Calculated properties

[PET-OMat-S (machine-learned potential)] Mn8Co4Si3Ge in P-43m: volume = 11 Å³ per atom
[DFT (r2SCAN)] Ti6AlBi in Amm2: volume = 18 Å³ per atom
[MACE-MPA-0 (machine-learned potential)] Ga2Rb2SiGe in No. 187: volume = 30 Å³ per atom
[hybrid DFT (HSE06)] Cu2ZnGeTe4 in I-4: volume = 28 Å³ per atom
[DFT (PBEsol)] AuY in No. 63: volume = 23 Å³ per atom [measured: AuY (Pm-3m): volume 22.54 Å³/atom (diffraction)]
[DFT (r2SCAN)] Al3B2As5 in No. 44: volume = 19 Å³ per atom
[vdW-DF-cx] C14 TiCr2 in P63/mmc: volume = 13 Å³ per atom [measured: volume 14.05 Å³/atom (diffraction)]
[r2SCAN+rVV10] InZn2AgSe4 in No. 31: volume = 25 Å³ per atom
[DFT (r2SCAN)] OsBa2H6 in No. 225: volume = 15 Å³ per atom
[PET-OMat-S (machine-learned potential)] ordered Ga0.125Al0.875N in No. 65: volume = 9 Å³ per atom
[r2SCAN+D3(BJ)-ATM] ZnHfO3 in R3c: volume = 11 Å³ per atom
[DFT (r2SCAN)] AlNiZr in No. 190: volume = 16 Å³ per atom